Computed values

1. NaIrCl4 (C2/m): r2SCAN+rVV10 computed band gap 1.78 eV
2. Hf₂ZrVN₂ (Pm, No. 6): rMS-RPBEl computed band gap 0.00 eV
3. Bi₂SeTe₂ (C2/m, No. 12): HSE06+D3(BJ) computed band gap 0.40 eV [experimental value: Bi2SeTe2 (kawazulite, rhombohedral tetradymite-type, R-3m): band gap = 0.3 eV (single crystal, 295 K, infrared reflectance with Kramers-Kronig analysis)]
4. Al₅P₄Sb (I4̄, No. 82): HSE computed band gap 2.05 eV